{"formula": "rhombohedral Bi", "sg": "R-3m", "case": "at 1 GPa", "xc": "PET-OMAD-S (machine-learned potential)", "frequency of the lowest Γ-point optical mode (negative values denote imaginary frequencies) [1/cm]": 59.99, "orientation-averaged linear thermal expansion coefficient α_L(300 K) [10⁻⁶/K]": 9.321, "heat-capacity-weighted average of the mode Grüneisen parameters at 300 K": 0.875, "constant-pressure heat capacity (Cp) at 300 K [J/(mol K)]": 24.84, "entropy S at T = 298.15 K [J/(mol K)]": 54.37, "experimental value": "Bi (R-3m) at ambient pressure: linear thermal expansion coefficient = 13 10⁻⁶/K (273 to 373 K), Grüneisen parameter = 1.1, standard entropy = 56.7 J/(mol K) (298 K); Bi (rhombohedral, R-3m) at ambient pressure: heat capacity = 25.4 J/(mol K) (273 to 373 K)"}
{"formula": "rock-salt ScS", "sg": "Fm-3m, #225", "case": "under 7.5 GPa pressure", "xc": "DFT (LDA)", "orientation-averaged linear thermal expansion coefficient α_L(300 K) [10⁻⁶/K]": 8.403, "heat-capacity-weighted average of the mode Grüneisen parameters at 300 K": 1.633, "constant-pressure heat capacity (Cp) at 300 K [J/(mol K)]": 44.44, "entropy S at T = 298.15 K [J/(mol K)]": 47.06}
{"formula": "LiCaLaN2", "sg": "P3m1", "xc": "a learned potential, harmonic, at constant volume, on a structure that the potential relaxed and DFT didn't", "MLIP harmonic C_V(298 K) [J/(mol K)]": 105.0}
{"formula": "ordered Na0.5Li1.5S", "sg": "Pn-3m, #224", "xc": "DFT-PBEsol", "orientation-averaged linear thermal expansion coefficient α_L(300 K) [10⁻⁶/K]": 25.35, "constant-pressure heat capacity (Cp) at 300 K [J/(mol K)]": 68.19, "entropy S at T = 298.15 K [J/(mol K)]": 73.17}
{"formula": "YSbF6", "sg": "Pm, #6", "xc": "a learned potential, harmonic, on a structure that the potential relaxed and DFT didn't", "upper-to-lower edge frequency ratio of the lowest phonon band gap (machine-learning potential, 1 if no gap)": 1, "vibrational zero-point energy calculated with a machine learning force field [meV atom⁻¹]": 48.2, "MLIP vibrational entropy S_vib at 298 K [J/(mol K)]": 198.4}
{"formula": "LuCuS2", "sg": "P3m1, #156", "xc": "r2SCAN, harmonic", "upper-to-lower edge frequency ratio of the lowest phonon band gap (r2SCAN, 1 if no gap)": 1.1, "DFT-r2SCAN zero point energy [meV atom⁻¹]": 34.3, "phonon entropy at 298 K calculated with r2SCAN [J/(mol K)]": 131.6}
{"formula": "ThMn4P2", "sg": "P42/mnm, #136", "case": "element: Mn", "xc": "r2SCAN+rVV10, harmonic", "upper-to-lower edge frequency ratio of the lowest phonon band gap (r2SCAN, 1 if no gap)": 1.11, "DFT-r2SCAN zero point energy [meV atom⁻¹]": 37.2, "phonon entropy at 298 K calculated with r2SCAN [J/(mol K)]": 204.4, "C_V(298 K) from r2SCAN harmonic phonons [J/(mol K)]": 160.3, "mean vibration frequency of manganese atoms with the r²SCAN meta-GGA [1/cm]": 182, "r2SCAN rms vibrational amplitude of Mn per Cartesian direction at 298 K [Å]": 0.077}
{"formula": "rock-salt TiC", "sg": "Fm-3m", "xc": "DFT-PBEsol", "orientation-averaged linear thermal expansion coefficient α_L(300 K) [10⁻⁶/K]": 5.443, "heat-capacity-weighted average of the mode Grüneisen parameters at 300 K": 1.542, "constant-pressure heat capacity (Cp) at 300 K [J/(mol K)]": 34.14, "entropy S at T = 298.15 K [J/(mol K)]": 24.06, "experimental value": "linear thermal expansion coefficient = 7.4 10⁻⁶/K (fcc), heat capacity = 33.8 J/(mol K) (NaCl type), standard entropy = 24.23 J/(mol K) (298 K)"}
{"formula": "CaCN2", "sg": "I4/mcm, #140", "xc": "a learned potential, harmonic, at constant volume, on a structure that the potential relaxed and DFT didn't", "MLIP harmonic C_V(298 K) [J/(mol K)]": 67.2, "experimental value": "CaCN2 (R-3m): heat capacity = 83.24 J/(mol K) (298.15 K)"}
{"formula": "double perovskite Ba2NiMoO6", "sg": "Fm-3m, #225", "case": "element: Ni", "xc": "PBEsol, harmonic", "upper bound over lower bound of the lowest phononic bandgap from DFT-PBEsol (taken as 1 without a gap)": 1.04, "ZPE (PBEsol) [meV atom⁻¹]": 57.1, "PBEsol vibrational entropy S_vib at 298 K [J/(mol K)]": 225, "harmonic C_v(298 K) from PBEsol [J/(mol K)]": 203, "average Ni vibrational frequency (PBEsol) [1/cm]": 200, "1D u_rms (Ni, 298 K, PBEsol) [Å]": 0.067}
{"formula": "Li3UO4", "sg": "I4/mmm", "xc": "PBEsol, harmonic", "ZPE (PBEsol) [meV atom⁻¹]": 58.0, "PBEsol vibrational entropy S_vib at 298 K [J/(mol K)]": 168.0, "harmonic C_v(298 K) from PBEsol [J/(mol K)]": 162.4}
{"formula": "AlN", "sg": "F-43m", "xc": "PET-OMAD-S (machine-learned potential)", "orientation-averaged linear thermal expansion coefficient α_L(300 K) [10⁻⁶/K]": 3.188, "heat-capacity-weighted average of the mode Grüneisen parameters at 300 K": 0.762, "constant-pressure heat capacity (Cp) at 300 K [J/(mol K)]": 30.92, "entropy S at T = 298.15 K [J/(mol K)]": 21.24, "experimental value": "AlN (P63mc): linear thermal expansion coefficient = 4.6 10⁻⁶/K (98% AlN ceramic), heat capacity = 30.2 J/(mol K) (ceramic, 300 K), standard entropy = 20.2 J/(mol K) (single crystal, 298 K)"}
{"formula": "rock-salt CaS", "xc": "DFT-PBE", "orientation-averaged linear thermal expansion coefficient α_L(300 K) [10⁻⁶/K]": 14.53, "heat-capacity-weighted average of the mode Grüneisen parameters at 300 K": 1.510, "constant-pressure heat capacity (Cp) at 300 K [J/(mol K)]": 47.20, "entropy S at T = 298.15 K [J/(mol K)]": 57.70, "experimental value": "linear thermal expansion coefficient = 14.7 10⁻⁶/K (273 to 1123 K), heat capacity = 47.4 J/(mol K) (300 K), standard entropy = 13.5 cal/(mol K) (crystalline solid, 298.15 K, low-temperature calorimetry)"}
{"formula": "Na2Cu7S8", "sg": "R-3m, #166", "xc": "PET-MAD, harmonic (on a structure that the potential relaxed and DFT didn't)", "upper-to-lower edge frequency ratio of the lowest phonon band gap (machine-learning potential, 1 if no gap)": 1.07, "vibrational zero-point energy calculated with a machine learning force field [meV atom⁻¹]": 34.7, "MLIP vibrational entropy S_vib at 298 K [J/(mol K)]": 558, "MLIP harmonic C_V(298 K) [J/(mol K)]": 391}
{"formula": "MnB2O4", "sg": "I-4, #82", "xc": "PET-OMat, quasi-harmonic to first order, at constant pressure, on a structure that the potential relaxed and DFT didn't", "constant-pressure heat capacity at 300 K from a machine-learning potential [J/(mol K)]": 101.5}
{"formula": "fcc Ca", "sg": "Fm-3m", "xc": "PET-OMAD-S (machine-learned potential)", "orientation-averaged linear thermal expansion coefficient α_L(300 K) [10⁻⁶/K]": 20.96, "heat-capacity-weighted average of the mode Grüneisen parameters at 300 K": 1.117, "constant-pressure heat capacity (Cp) at 300 K [J/(mol K)]": 24.82, "entropy S at T = 298.15 K [J/(mol K)]": 41.76, "experimental value": "linear thermal expansion coefficient = 22.3 10⁻⁶/K (α, fcc, 273 to 673 K, average over range), Grüneisen parameter = 1.09 (298 K, heat capacity taken from Debye model, expansion and bulk modulus), heat capacity = 25.31 J/(mol K) (α, 298.15 K), standard entropy = 41.59 J/(mol K) (single crystal, 298 K)"}
{"formula": "TaO(BO3)", "sg": "Pmma, #51", "xc": "r2SCAN, harmonic, at constant volume", "C_V(298 K) from r2SCAN harmonic phonons [J/(mol K)]": 96.0}
{"formula": "ZrTaC2", "sg": "R-3m, #166", "xc": "DFT-PBEsol", "entropy S at T = 298.15 K [J/(mol K)]": 73.20}
{"formula": "ordered In0.25Ga0.75P", "sg": "P-4m2, #115", "xc": "DFT-PBEsol", "frequency of the lowest Γ-point optical mode (negative values denote imaginary frequencies) [1/cm]": 66.16, "orientation-averaged linear thermal expansion coefficient α_L(300 K) [10⁻⁶/K]": 4.956, "heat-capacity-weighted average of the mode Grüneisen parameters at 300 K": 0.691, "constant-pressure heat capacity (Cp) at 300 K [J/(mol K)]": 44.24, "entropy S at T = 298.15 K [J/(mol K)]": 55.68}
{"formula": "RuPd3Al4", "sg": "Im-3m, #229", "xc": "a learned potential, quasi-harmonic to first order, at constant pressure, on a structure that the potential relaxed and DFT didn't", "constant-pressure heat capacity at 300 K from a machine-learning potential [J/(mol K)]": 185.6}
{"formula": "ZrSiS", "sg": "P4/nmm, #129", "xc": "DFT-PBEsol", "frequency of the lowest Γ-point optical mode (negative values denote imaginary frequencies) [1/cm]": 133.8, "orientation-averaged linear thermal expansion coefficient α_L(300 K) [10⁻⁶/K]": 7.769, "linear thermal expansion coefficient perpendicular to the c axis at 300 K [10⁻⁶/K]": 7.188, "linear expansion coefficient α_∥c at 300 K [10⁻⁶/K]": 8.931, "heat-capacity-weighted average of the mode Grüneisen parameters at 300 K": 1.505, "constant-pressure heat capacity (Cp) at 300 K [J/(mol K)]": 65.85}
{"formula": "Cd3HgS4", "sg": "P-43m", "xc": "PET-OMAD-S (machine-learned potential)", "orientation-averaged linear thermal expansion coefficient α_L(300 K) [10⁻⁶/K]": 4.202, "heat-capacity-weighted average of the mode Grüneisen parameters at 300 K": 0.486, "constant-pressure heat capacity (Cp) at 300 K [J/(mol K)]": 186.40, "entropy S at T = 298.15 K [J/(mol K)]": 305.84}
{"formula": "Sc2InN3", "sg": "I4/mmm, #139", "xc": "DFT-PBEsol", "entropy S at T = 298.15 K [J/(mol K)]": 111.66}
{"formula": "Ho2Yb7O10", "sg": "Cmcm", "xc": "a learned potential, quasi-harmonic to first order, at constant pressure, on a structure that the potential relaxed and DFT didn't", "constant-pressure heat capacity at 300 K from a machine-learning potential [J/(mol K)]": 422}